Computed values

formula; symmetry; case; functional; computed band gap [eV]; observed
Cd4MnS5; R3m, no. 160; -; HSE; 2.3; -
Cr2IrO6; P42/mnm, no. 136; -; r²SCAN; 0.0; -
Ag2HgSnSTe3; Cm, no. 8; +1.6% (010) biaxial strain, out-of-plane dimension fixed; HSE; 0.4; -
β-lithium orthotantalate; C2/c, no. 15; under an applied pressure of 10 GPa; PBE0; 6.8; Li3TaO4 (C2/c) at ambient pressure: smallest direct gap = 4.85 eV (diffuse reflectance)
Sc4GeC2; Cmcm, no. 63; -; r²SCAN; 0.0; -
Y6Rh2Te3S; C2/m, no. 12; -; HSE; 0.0; -
Hf2AlSiGe; Imm2; -; BLYP; 0.0; -
Ca2NiN2; C2/m; -1% uniaxial strain along [010]; r2SCAN+rVV10; 0.0; -